Calculated properties

Task: estimate the DFT (r2SCAN) result for Zr4Fe7Si6 [No. 229].
Answer: E_above_hull 80 meV atom⁻¹, cohesive energy Ec 5.41 eV per atom, DOS at EF 0.42 per eV per atom, γ_band 16.8 mJ/(mol K²) and crystallographic density Dx 6.36 g/cm3

In experiments on SrO (Fm-3m), the linear thermal expansion coefficient is 13.95 10⁻⁶/K (cubic, 298 to 1473 K), the Grüneisen parameter is 1.74, the heat capacity is 44.8 J/(mol K) (298.15 K) and the standard entropy is 54.4 J/(mol K) (298.15 K, evaluated compilation).
Q: What does PET-OMAD-S (machine-learned potential) give for rock-salt SrO [Fm-3m]?
A: The linear CTE α_avg (300 K) is 12.75 ppm/°C, the thermodynamic Grüneisen parameter γth at 300 K is 1.512, the heat capacity Cp at 300 K is 46.00 J/(mol K) and the S(298.15 K) is 56.62 J/(mol K).